{"compound": "In2AlN3", "space_group": "#8", "method": "r2SCAN meta-GGA", "V/N [Å3/atom]": 14}
{"compound": "rock salt yttrium monoarsenide", "lab value": "volume 24.21 Å³/atom (diffraction)", "method": "optB86b-vdW", "V/N [Å3/atom]": 24}
{"compound": "Na2Cu2PoO6", "space_group": "#12", "method": "r²SCAN+U", "V/N [Å3/atom]": 13}
{"compound": "Mg(ClO4)2·2H2O", "space_group": "#12", "method": "r²SCAN+rVV10", "V/N [Å3/atom]": 11}
{"compound": "CaBi2HfO6", "space_group": "#146", "system": "-1.2% (0001) biaxial strain", "method": "BEEF-vdW", "V/N [Å3/atom]": 15}
{"compound": "In2Te3", "space_group": "Imm2", "lab value": "In2Te3 (F-43m): volume 35.18 Å³/atom (diffraction)", "method": "optB88-vdW", "V/N [Å3/atom]": 37}
{"compound": "Au6Zn3Ga", "space_group": "P21/m", "method": "r2SCAN meta-GGA", "V/N [Å3/atom]": 17}
{"compound": "TiAuNiAl", "space_group": "#216", "method": "r2SCAN meta-GGA", "V/N [Å3/atom]": 15}
{"compound": "Nb4Cr2Si5", "space_group": "#72", "method": "r2SCAN meta-GGA", "V/N [Å3/atom]": 14}
{"compound": "Tl2Cu2SnS4", "space_group": "#72", "lab value": "volume 22.58 Å³/atom (175 K, diffraction)", "method": "r2SCAN meta-GGA", "V/N [Å3/atom]": 23}
{"compound": "Na2LiInCl6", "space_group": "#146", "method": "r²SCAN+D3(BJ)-ATM", "V/N [Å3/atom]": 24}
{"compound": "Sr2In3", "space_group": "#43", "method": "r2SCAN meta-GGA", "V/N [Å3/atom]": 32}
{"compound": "Mg3Pt2", "space_group": "Immm", "method": "r2SCAN meta-GGA", "V/N [Å3/atom]": 18}
{"compound": "magnesium orthostannate (Mg2SnO4)", "space_group": "#36", "method": "DFT (PBEsol)", "V/N [Å3/atom]": 11}
{"compound": "Mn2FeAl", "space_group": "#123", "method": "MACE-MPA-0 (machine-learned potential)", "remark": "doubtful: it relaxed to a cell whose proportions differ from the given one's by over 8%", "V/N [Å3/atom]": 12}
{"compound": "Pd5Ag4Zn", "space_group": "#123", "method": "r2SCAN meta-GGA", "V/N [Å3/atom]": 16}
{"compound": "V4WFe5", "space_group": "#123", "method": "r2SCAN meta-GGA", "V/N [Å3/atom]": 13}
{"compound": "IrRhZnAl", "space_group": "#216", "method": "DFT (PBEsol)", "V/N [Å3/atom]": 13}
{"compound": "Ti4RuCo4Ni", "space_group": "#123", "system": "+1.5% (001) biaxial strain", "method": "r2SCAN meta-GGA", "V/N [Å3/atom]": 13}
{"compound": "Ba3Pt2Ga2", "space_group": "Immm", "method": "r2SCAN meta-GGA", "V/N [Å3/atom]": 29}
{"compound": "antimony thiophosphate (SbPS4)", "space_group": "#2", "lab value": "volume 25.58 Å³/atom (293 K, diffraction)", "method": "r²SCAN+rVV10", "V/N [Å3/atom]": 26}
{"compound": "Re2Os", "space_group": "R3m", "method": "vdW-DF-cx", "V/N [Å3/atom]": 14}
{"compound": "Rb2PdH6", "space_group": "Fm-3m", "system": "-1% biaxial strain in the (001) plane", "method": "PBEsol0", "V/N [Å3/atom]": 17}
{"compound": "ScInS2", "space_group": "P63/mmc", "method": "PET-OMAD-S (machine-learned potential)", "V/N [Å3/atom]": 21}
{"compound": "Pt2Cu", "space_group": "#62", "method": "r2SCAN meta-GGA", "V/N [Å3/atom]": 14}
{"compound": "SrSeF6", "space_group": "#12", "method": "r2SCAN meta-GGA", "V/N [Å3/atom]": 19}
{"compound": "cadmium monoxide (CdO)", "space_group": "#160", "lab value": "CdO (Fm-3m): volume 12.94 Å³/atom (diffraction)", "method": "DFT (PBEsol)", "V/N [Å3/atom]": 16}
{"compound": "MgSnSbAs", "space_group": "Cc", "method": "HSE06 hybrid DFT", "V/N [Å3/atom]": 31}
{"compound": "Na3VCl6", "space_group": "#5", "method": "r²SCAN+U+rVV10", "V/N [Å3/atom]": 24}
{"compound": "Ca3LaFe4C4", "space_group": "#107", "method": "vdW-DF3-opt1", "V/N [Å3/atom]": 16}
{"compound": "Y6In2ON", "space_group": "#225", "method": "r2SCAN meta-GGA", "V/N [Å3/atom]": 22}
{"compound": "Zr4Ni5Au3Sn4", "space_group": "#215", "method": "DFT (PBEsol)", "V/N [Å3/atom]": 17}